Task: estimate the r²SCAN result for CuRuTaO6 [Pc].
Answer: Néel temperature 206 K, mean-field transition temperature T_MF 316 K, Weiss temperature -129 K and maximum magnon velocity 26 km/s

In experiments on MnGa2O4 (Fd-3m), the Néel temperature is 33 K (spinel) and the Curie-Weiss temperature is -154 K (cubic).
Task: estimate the r2SCAN+U result for normal spinel manganese gallium oxide.
Answer: Néel temperature 51 K, mean-field transition temperature T_MF 84 K, Weiss temperature -100 K, width of the magnon spectrum 8.4 meV and maximum magnon velocity 2.7 km/s

Q: What does r2SCAN+U give for monoclinic SrLaMnTiO6 [No. 7]?
A: The Néel temperature is 14 K, the mean-field transition temperature T_MF is 24 K, the Weiss temperature is -9.8 K and the width of the magnon spectrum is 5.3 meV.

Q: What does r2SCAN+U+rVV10 give for monoclinic C4H8MnN2O6 [No. 15]?
A: The Néel temperature is 9.0 K, the mean-field transition temperature T_MF is 12 K, the Weiss temperature is -13 K, the width of the magnon spectrum is 1.3 meV, the maximum magnon velocity is 0.72 km/s and the magnon velocity (minimum) is 0.57 km/s.

Task: estimate the r²SCAN result for triclinic MnGa2Se3S [No. 1].
Answer: Néel temperature 15 K, mean-field transition temperature T_MF 22 K, Weiss temperature -39 K, width of the magnon spectrum 3.1 meV, maximum magnon velocity 2.5 km/s and magnon velocity (minimum) 0.35 km/s

Q: What does r2SCAN+U give for CaFeP2O7 [P-1]?
A: The Néel temperature is 7.3 K, the mean-field transition temperature T_MF is 12 K, the Weiss temperature is -3.6 K, the width of the magnon spectrum is 2.0 meV, the maximum magnon velocity is 0.72 km/s and the magnon velocity (minimum) is 0.32 km/s.

Task: estimate the r²SCAN result for NbCoCuAl [F-43m].
Answer: Néel temperature 82 K, mean-field transition temperature T_MF 126 K, Weiss temperature -333 K and width of the magnon spectrum 93 meV

Q: What does r²SCAN give for monoclinic La2Fe2B2C [No. 12] (remark: The state that began with all its spins parallel has lost its moments, and lies 23 meV per spin above this order in r2SCAN, which is far less than parallel spins do in the model. So its spins don't follow the model, and none of these values can be relied on)?
A: The Néel temperature is 137 K, the mean-field transition temperature T_MF is 342 K, the Weiss temperature is -231 K and the width of the magnon spectrum is 276 meV.

Task: estimate the r²SCAN result for monoclinic Ac2MnSnS6 [No. 14].
Answer: Néel temperature 88 K, mean-field transition temperature T_MF 130 K, Weiss temperature -226 K, width of the magnon spectrum 20 meV, maximum magnon velocity 15 km/s and magnon velocity (minimum) 5.6 km/s

Q: What does r2SCAN+U give for orthorhombic PbCuTe2O7 [No. 57]?
A: The Néel temperature is 8.8 K, the mean-field transition temperature T_MF is 48 K, the Weiss temperature is -55 K, the width of the magnon spectrum is 27 meV and the maximum magnon velocity is 21 km/s.

Experimentally, Ba2MnTeO6 (Fm-3m) has a Néel temperature of 20 K and a Curie-Weiss temperature of -168 K (from the magnetic susceptibility, on a powder).
Q: What does r²SCAN give for Ba2MnTeO6 [Fm-3m]?
A: The Néel temperature is 40 K, the mean-field transition temperature T_MF is 93 K, the Weiss temperature is -235 K, the width of the magnon spectrum is 18 meV, the maximum magnon velocity is 11 km/s and the magnon velocity (minimum) is 3.0 km/s.

Task: estimate the r2SCAN+U result for monoclinic CaLaFeTaO6 [No. 7].
Answer: Néel temperature 13 K, mean-field transition temperature T_MF 17 K, Weiss temperature -18 K, width of the magnon spectrum 2.3 meV and maximum magnon velocity 1.6 km/s